Calculations on tetragonal scheelite BiVO₄ with r2SCAN yield a highest mode slope of 3.2 cm-1/GPa, a highest mode Gruneisen parameter of 0.54, a least Gruneisen parameter of modes from 50 cm-1 of -0.6 and a bulk modulus of 140 GPa. Experimentally, BiVO4 (C2/c) has a bulk modulus of 150 GPa.

With r2SCAN, we obtain for hexagonal epsilon-NbN a highest mode slope of 2.6 cm-1/GPa, a highest mode Gruneisen parameter of 1.53, a least Gruneisen parameter of modes from 50 cm-1 of 1.53 and a bulk modulus of 312 GPa. Measurements on NbN (hexagonal epsilon, P63/mmc) find a bulk modulus of 373 GPa (ceramic, 300 K, ultrasonic measurements).

Calculations on Mg₂SnGeN₄ (Pmn2₁, No. 31) with r2SCAN yield a highest mode slope of 5.6 cm-1/GPa, a highest mode Gruneisen parameter of 1.13, a least Gruneisen parameter of modes from 50 cm-1 of -0.7 and a bulk modulus of 148 GPa.

Calculations on PbTi₂O₅ (Pmmn, No. 59) with r2SCAN yield a highest mode slope of -0.2 cm-1/GPa, a highest mode Gruneisen parameter of -0.01, a least Gruneisen parameter of modes from 50 cm-1 of -0.5 and a bulk modulus of 29 GPa.

Calculations on PtCu₇ (Fm3̄m, No. 225) with r2SCAN yield a highest mode slope of 3.5 cm-1/GPa, a highest mode Gruneisen parameter of 2.37, a least Gruneisen parameter of modes from 50 cm-1 of 1.3 and a bulk modulus of 177 GPa.

With r2SCAN, we obtain for Sr₆CaSn(BO₃)₆ (R3̄, No. 148) a highest mode slope of 3.8 cm-1/GPa, a highest mode Gruneisen parameter of 0.22, a least Gruneisen parameter of modes from 50 cm-1 of -0.09 and a bulk modulus of 77 GPa.

With r2SCAN, we obtain for SC16 GaAs (Pa-3) a highest mode slope of 2.9 cm-1/GPa, a highest mode Gruneisen parameter of 0.78, a least Gruneisen parameter of modes from 50 cm-1 of -0.3 and a bulk modulus of 68 GPa. As measured, GaAs (cubic, F-43m) has a bulk modulus of 75 GPa.

Calculations on TiAl3-type HfGa₃ with r2SCAN yield a highest mode slope of 3.0 cm-1/GPa, a highest mode Gruneisen parameter of 1.50, a least Gruneisen parameter of modes from 50 cm-1 of 1.5 and a bulk modulus of 113 GPa.

With r2SCAN, we obtain for EuIrGe2 (Cmcm) a highest mode slope of 4.4 cm-1/GPa, a highest mode Gruneisen parameter of 1.70, a least Gruneisen parameter of modes from 50 cm-1 of 0.0 and a bulk modulus of 98 GPa.

Calculations on antifluorite Rb₂O with r²SCAN+rVV10 yield a highest mode slope of 14.7 cm-1/GPa, a highest mode Gruneisen parameter of 2.33, a least Gruneisen parameter of modes from 50 cm-1 of 1.7 and a bulk modulus of 30 GPa.

Calculations on AgCuHgGeS4 (I-4) with r2SCAN yield a highest mode slope of 7.7 cm-1/GPa, a highest mode Gruneisen parameter of 1.45, a least Gruneisen parameter of modes from 50 cm-1 of 0.3 and a bulk modulus of 69 GPa.

With r2SCAN, we obtain for CeCuSi (P6₃/mmc, No. 194) a highest mode slope of 6.7 cm-1/GPa, a highest mode Gruneisen parameter of 1.75, a least Gruneisen parameter of modes from 50 cm-1 of -0.4 and a bulk modulus of 79 GPa.

With r2SCAN, we obtain for Li₄Al₃Ge₃O₁₂Br sodalite a highest mode slope of 3.4 cm-1/GPa, a highest mode Gruneisen parameter of 0.21, a least Gruneisen parameter of modes from 50 cm-1 of -1.1 and a bulk modulus of 56 GPa.

With r2SCAN, we obtain for BiScS₃ (R3c, No. 161) a highest mode slope of 6.6 cm-1/GPa, a highest mode Gruneisen parameter of 1.20, a least Gruneisen parameter of modes from 50 cm-1 of -0.08 and a bulk modulus of 62 GPa.

With r2SCAN, we obtain for ω-Hf a highest mode slope of 1.2 cm-1/GPa, a highest mode Gruneisen parameter of 1.20, a least Gruneisen parameter of modes from 50 cm-1 of 0.4 and a bulk modulus of 112 GPa. When Hf (phase not stated) is measured, the bulk modulus is 109 GPa (measurement temperature between 1 and 300 K).

With r2SCAN, we obtain for skutterudite LaRu₄P₁₂ a highest mode slope of 4.9 cm-1/GPa, a highest mode Gruneisen parameter of 1.98, a least Gruneisen parameter of modes from 50 cm-1 of 0.36 and a bulk modulus of 173 GPa. Measurements on it find a bulk modulus of 172 GPa (filled skutterudite).

Calculations on half-Heusler VRuSb with r2SCAN yield a highest mode slope of 2.6 cm-1/GPa, a highest mode Gruneisen parameter of 1.92, a least Gruneisen parameter of modes from 50 cm-1 of 1.92 and a bulk modulus of 176 GPa.

Calculations on LaRhIn (P6̄2m, No. 189) with r2SCAN yield a highest mode slope of 4.3 cm-1/GPa, a highest mode Gruneisen parameter of 2.30, a least Gruneisen parameter of modes from 50 cm-1 of 1.5 and a bulk modulus of 90 GPa.

Calculations on HoCr6Ge6 (Amm2) with r2SCAN yield a highest mode slope of 5.4 cm-1/GPa, a highest mode Gruneisen parameter of 1.31, a least Gruneisen parameter of modes from 50 cm-1 of 1.01 and a bulk modulus of 80 GPa.

With r²SCAN+rVV10, we obtain for vacancy-ordered double perovskite Cs₂HfI₆ a highest mode slope of 6.2 cm-1/GPa, a highest mode Gruneisen parameter of 0.60, a least Gruneisen parameter of modes from 50 cm-1 of 0.6 and a bulk modulus of 14 GPa.

With r2SCAN, we obtain for ordered Ge₀.₁₂₅Si₀.₈₇₅O₂ (P3₁21, No. 152) a highest mode slope of -0.3 cm-1/GPa, a highest mode Gruneisen parameter of -0.01, a least Gruneisen parameter of modes from 50 cm-1 of -0.3 and a bulk modulus of 41 GPa.

Calculations on In₂SiF₆ (Fmmm, No. 69) with r²SCAN+rVV10 yield a highest mode slope of -5.3 cm-1/GPa, a highest mode Gruneisen parameter of -0.13, a least Gruneisen parameter of modes from 50 cm-1 of -0.4 and a bulk modulus of 18 GPa.

Calculations on SrZnF4 (I41/a) with r2SCAN yield a highest mode slope of 4.6 cm-1/GPa, a highest mode Gruneisen parameter of 0.64, a least Gruneisen parameter of modes from 50 cm-1 of -4.0 and a bulk modulus of 66 GPa.

Calculations on SrTiSi₂O₇ (Cmcm, No. 63) with r2SCAN yield a highest mode slope of 8.0 cm-1/GPa, a highest mode Gruneisen parameter of 0.63, a least Gruneisen parameter of modes from 50 cm-1 of -0.8 and a bulk modulus of 98 GPa.

Calculations on K3V3O8 (P-3m1) with r²SCAN+U yield a highest mode slope of 5.3 cm-1/GPa, a highest mode Gruneisen parameter of 0.32, a least Gruneisen parameter of modes from 50 cm-1 of 0.06 and a bulk modulus of 58 GPa.

Calculations on CaCO₃-IIIb with r2SCAN yield a highest mode slope of 7.8 cm-1/GPa, a highest mode Gruneisen parameter of 0.29 and a bulk modulus of 58 GPa. Experimentally, CaCO3 (calcite, R-3c) has a bulk modulus of 70 GPa (from single-crystal elastic constants).

With r2SCAN, we obtain for ScIr₃Si₇ (R3̄c, No. 167) a highest mode slope of 3.7 cm-1/GPa, a highest mode Gruneisen parameter of 1.59, a least Gruneisen parameter of modes from 50 cm-1 of 0.46 and a bulk modulus of 195 GPa.

Calculations on ZrCrSi (Pnma, No. 62) with r2SCAN yield a highest mode slope of 4.4 cm-1/GPa, a highest mode Gruneisen parameter of 1.46, a least Gruneisen parameter of modes from 50 cm-1 of 0.7 and a bulk modulus of 124 GPa.

Calculations on LaNi₄Si (Cmmm, No. 65) with r2SCAN yield a highest mode slope of 3.1 cm-1/GPa, a highest mode Gruneisen parameter of 1.24, a least Gruneisen parameter of modes from 50 cm-1 of 1.19 and a bulk modulus of 147 GPa.

Calculations on WAlB (Cmcm, No. 63) with r2SCAN yield a highest mode slope of 3.9 cm-1/GPa, a highest mode Gruneisen parameter of 1.26, a least Gruneisen parameter of modes from 50 cm-1 of 1.22 and a bulk modulus of 243 GPa.

Calculations on Sr₂Bi₂O₅ (Pnma, No. 62) with r2SCAN yield a highest mode slope of 5.2 cm-1/GPa, a highest mode Gruneisen parameter of 0.37, a least Gruneisen parameter of modes from 50 cm-1 of -0.8 and a bulk modulus of 46 GPa.

Calculations on BaYCuSe₃ (Cmcm, No. 63) with r²SCAN+rVV10 yield a highest mode slope of 4.7 cm-1/GPa, a highest mode Gruneisen parameter of 1.18, a least Gruneisen parameter of modes from 50 cm-1 of 0.8 and a bulk modulus of 53 GPa.